DFT results

r²SCAN+rVV10 predicts that NaLaCdBr6 (space group P-31c) has an energy above the convex hull of 66 meV atom⁻¹, a cohesive energy Ec of 3.44 eV/atom and a density of 4.31 g cm⁻³.
r²SCAN+rVV10 gives Cu2ZnSnO4 (space group C2/c) a density of 6.36 g cm⁻³, an energy above the lowest-energy combination of other phases of 48 meV atom⁻¹ and a cohesive energy Ec of 4.40 eV/atom.
r2SCAN predicts that La3CrWO6S3 (space group P63/m) has a Cr quadrupolar coupling constant CQ (absolute value) of 3.29 MHz, a highest zero-field quadrupole resonance frequency of the Cr nuclei of 1.65 MHz, a W-site Vzz of -48.6 ×10²¹ V/m², an electric field gradient asymmetry η at the tungsten nucleus of 0.00, an O-site Vzz of 3.72 ×10²¹ V/m² and an electric field gradient asymmetry η at the oxygen nucleus of 0.87.
r2SCAN gives Fe68Co22Hf10 amorphous alloy (at.%) (remark: a learned potential made the glass) a density of 9.011 g cm⁻³ and a ΔEf of 0.032 eV/atom.
r2SCAN predicts that Ca3Ni2In7 (space group Cmmm) has a reflectivity (450 nm) of 58 %, a reflectivity (550 nm) of 67 %, a reflectivity (633 nm) of 72 % and a reflectivity (650 nm) of 72 %.
HSE06 with spin–orbit coupling predicts that p-type transport in InAsTe3 (space group P21/m) has a maximum S²σ/τ at room temperature of 21 ×10¹⁰ W/(m K² s), a maximum S²σ/τ at 600 K of 39 ×10¹⁰ W/(m K² s) and a maximum S²σ/τ at 900 K of 49 ×10¹⁰ W/(m K² s).
r2SCAN predicts that BaMgPt2In (space group I-4m2) has an orbital-resolved DOS at EF for Ba 5d (eV⁻¹ per Ba atom) of 0.48, an orbital-resolved DOS at EF for Pt 5d (eV⁻¹ per Pt atom) of 0.24, an orbital-resolved DOS at EF for In 5s (eV⁻¹ per In atom) of 0.088 and an orbital-resolved DOS at EF for In 5p (eV⁻¹ per In atom) of 0.66.
r²SCAN+U predicts that K2NaMnF6 (space group I4/mmm) has a mh* (ab plane) of 16 m_0 and a hole eff. mass (c direction) of 6.3 m_0.
r2SCAN gives BaAg2SiSeS3 (space group Cm) an average vibrational frequency of the silver atoms of 64 1/cm, an average vibrational frequency of the barium atoms of 78 1/cm, an average vibrational frequency of the silicon atoms of 383 1/cm, an average vibrational frequency of the selenium atoms of 143 1/cm and an average vibrational frequency of the sulfur atoms of 235 1/cm.
vdW-DF3-opt2 gives CuV2S4 (space group Fd-3m) a cell volume per atom of 16.6 A^3/atom.
r2SCAN gives amorphous W50Nb32Ni18 (remark: a learned potential made the glass; some cells are partly ordered) a density of 13.7 g cm⁻³.
r2SCAN predicts that LiPb2RhO6 (space group P21/c) has a calculated minimum direct band gap with spin-orbit coupling of 0.17 eV.
r2SCAN gives Hf4InC2Te (space group P-6m2) a Te-site Vzz of 16.6 ×10²¹ V/m² and an electric field gradient asymmetry η at the tellurium nucleus of 0.00.
PBEsol gives Mg5PdGa (space group P4/mmm) a cell volume per atom of 19.8 A^3/atom.
r2SCAN predicts that Ag3OsI2F6 (space group C2/m) has a F 2p orbital occupancy per atom of 5.5 and a DOS-weighted average of E − E_VBM over occupied F 2p states of -5.02 eV.
r²SCAN+rVV10 predicts that GaNbMoO7 (space group Cc) has a calculated smallest valence-to-conduction band separation at the same k-point of 2.70 eV.
r2SCAN gives Ni6GeAs (space group P4/mmm) (remark: metallic, and in good metals electrons carry most of the heat) an electron thermal conductivity ke at room temperature (WF law) of 23 W/(m K), a ratio of bulk modulus to shear modulus of 2.45, a speed of sound (longitudinal) of 5.89 km/s, a transverse acoustic velocity of 3.03 km/s, a mean sound velocity vm of 3.39 km/s, a Debye temperature θD of 453 K and a minimum lattice thermal conductivity of 1.3 W/(m K).
r²SCAN+U gives CuMg30FeO32 (space group P4/mmm) a Cu-site Vzz of -23.3 ×10²¹ V/m², an electric field gradient asymmetry η at the copper nucleus of 0.00, a Cu quadrupolar coupling constant CQ (absolute value) of 124 MHz, a highest zero-field quadrupole resonance frequency of the Cu nuclei of 62.1 MHz, a Fe-site Vzz of 12.9 ×10²¹ V/m² and an electric field gradient asymmetry η at the iron nucleus of 0.00.
r2SCAN gives Bi (space group Im-3m) a cell volume per atom of 31.1 A^3/atom. In experiments on Bi (R-3m), the volume is 34.99 Å³/atom (4 K, diffraction).
r²SCAN+rVV10 predicts that DyBi (space group Fm-3m) has an average QTAIM atomic volume of Dy of 18.8 Å³ and an average QTAIM atomic volume of Bi of 42.7 Å³.
r2SCAN predicts that Y2Ge2O7 (space group C2/m) (remark: without LO-TO splitting) has a highest Γ-point phonon frequency of 963 1/cm.
LAK predicts that Sc2O (space group P-3m1) has a cell volume per atom of 16.1 A^3/atom.
r²SCAN shifted to the HSE06 gap gives Rb3K3HgF8 (space group R-3m) a lowest photon energy with direct absorption coefficient α_dir ≥ 1 μm⁻¹ of 6.36 eV, a calculated absorption onset relative to the band gap of 1.17 eV, a lowest photon energy with direct absorption coefficient α_dir ≥ 10 μm⁻¹ of 6.65 eV, a direct optical absorption coefficient α at λ = 589 nm of 0.00 per μm and an ideal solar cell efficiency for a 0.5 μm thick absorber with direct absorption only of 0.0 %.
r2SCAN predicts that Bi5In2O12 (space group C2/m) has a net magnetization of 0.05 μB/atom.
r2SCAN predicts that Cs2BeF4 (space group Pnma) has an ε_inf of 2.18, an ionic contribution to the dielectric constant of 4.54, a RI of 1.48, a refractive index anisotropy (Δn) of 0.001, a reflectivity below the band gap of 0.037 and an electronic polarizability of 8.99 Å³ per formula unit.
r2SCAN gives ordered Ba0.5Sr0.5TiO3 (space group I4mm) a density of 5.55 g cm⁻³, an energy above the lowest-energy combination of other phases of 10 meV atom⁻¹ and a cohesive energy Ec of 6.45 eV/atom.
PBE0 gives Ca4N2HCl (space group R-3m) a lowest zone-centre optic mode frequency (negative when imaginary) of 64.87 1/cm.
r2SCAN predicts that La2RhPd3Sb4 (space group P-4m2) has a La-site Vzz of -1.23 ×10²¹ V/m², an electric field gradient asymmetry η at the lanthanum nucleus of 0.50, a La quadrupolar coupling constant CQ (absolute value) of 6.12 MHz, a highest zero-field quadrupole resonance frequency of the La nuclei of 1.28 MHz, a Rh-site Vzz of -2.08 ×10²¹ V/m² and an electric field gradient asymmetry η at the rhodium nucleus of 0.00.
r2SCAN predicts that clinopyroxene-type LiVO3 has an energy above the convex hull of 0.0 meV atom⁻¹, a cohesive energy Ec of 5.48 eV/atom and a density of 3.03 g cm⁻³. Experimentally, it has a density of 3.0005 g/cm³ (monoclinic).
r²SCAN+rVV10 with HSE06 band edges predicts that S-site N (N_S) in ordered Mg0.2Cd0.8S (space group I-4) (at (x, y, z) = (0.1, 0.81, 0.76), Wyckoff 8g) (remark: further charges may be stable) has a PL FWHM (300 K, electron capture, initial charge 0) of 0.37 eV.
r2SCAN gives Hf2Zr (space group Cmcm) an ε2^inter(3 eV) of 18 and an ε2^inter(5 eV) of 6.8.
r2SCAN predicts that CsRbK2ZnSb2 (space group R3m) (at the lattice parameters of CsRbK2ZnAs2) (remark: without LO-TO splitting) has a highest Γ-point phonon frequency of 326 1/cm.